First-principles data

PBE gives InAlN2 in P3m1 (-0.8% biaxial strain in the (0001) plane) an energy relative to the unstrained cell of 1.876 meV/atom and a mean in-plane stress, positive in tension of -2.521 GPa.
r2SCAN predicts that BaKCl3 in P3m1 has an electronic permittivity by r2SCAN of 2.62.
r²SCAN+rVV10 gives Fe2NaO3 in P-3m1 a largest atomic moment of 3.54 μB, a magnetisation of 0.00 T and a size of the spin polarisation at Fermi level of 0.0 %.
HSE06 gives HgCu2Cl4 in P-42m a calculated least direct gap of 1.72 eV, a density of 4.45 g/cm³ and an energy above competing phases of 21 meV/atom.
PBE predicts that ZrHfC2 in R-3m has a calculated band gap of 0.00 eV.
G0W0 with spin-orbit coupling gives CsIO3 in I-43m a calculated band gap of 5.11 eV. Experimentally, CsIO3 (R3m) has a band gap of 4.2 eV (powder).
r²SCAN+rVV10 gives LiTl2VO4 in Cmc21 a density of 6.88 g/cm³, an energy above competing phases of 40 meV/atom and a cohesive energy of 4.78 eV/atom.
PBE gives LaBO3 in R-3c a calculated least direct gap of 4.37 eV.
vdW-DF-C09 predicts that a 2D sheet of TiZr3Se8 in Pmm2 (1L) has a calculated band gap of 0.41 eV.
r2SCAN gives ScNi3NaO5 in P2/m a net magnetic moment of 0.00 μB/atom.
r²SCAN with independent particles and r²SCAN's gap gives InBaAsO in Cmc21 (gap: own, wavelength: 589, thickness: 500) an electronic permittivity by independent particles of 7.20.
r2SCAN predicts that half-Heusler PdScSb has a volume of 21.3 Å³/atom.
LDA predicts that Sn3CdO4 in C2/m (remark: doubtful: it includes the strain energy of another functional's geometry) has a formation energy of -1.29 eV/atom.
PBEsol predicts that Nb2TaC3 in P-3m1 has a lowest optical phonon at the zone centre (negative if imaginary) of 124.7 cm⁻¹, a resistivity from phonons at 300 K (in the basal plane) of 19.08 μΩ cm, a resistivity from phonons at 300 K (along c) of 19.25 μΩ cm, an electron-phonon coupling constant λ of 0.767 and an electrons' mean free path at 300 K of 4.234 nm.
MACE-MPA-0 (machine-learned potential) predicts that MoTaCN in P4/mmm has a lowest optical phonon at the zone centre (negative if imaginary) of -121.4 cm⁻¹.
PBE+rVV10L gives B2 RuTi in Pm-3m (under biaxial strain of -0.5% in the (001) plane) a density of states within about 0.2 eV of the Fermi level of 0.271 states/eV per atom, a mean Fermi velocity of 6.474 10⁵ m/s, a Drude plasma energy (mean over directions) of 4.837 eV, a Drude plasma energy (in the basal plane) of 4.871 eV, a Drude plasma energy (along c) of 4.771 eV and a resistivity times mean free path, ρλ (mean over directions) of 15.03 10⁻¹⁶ Ω m².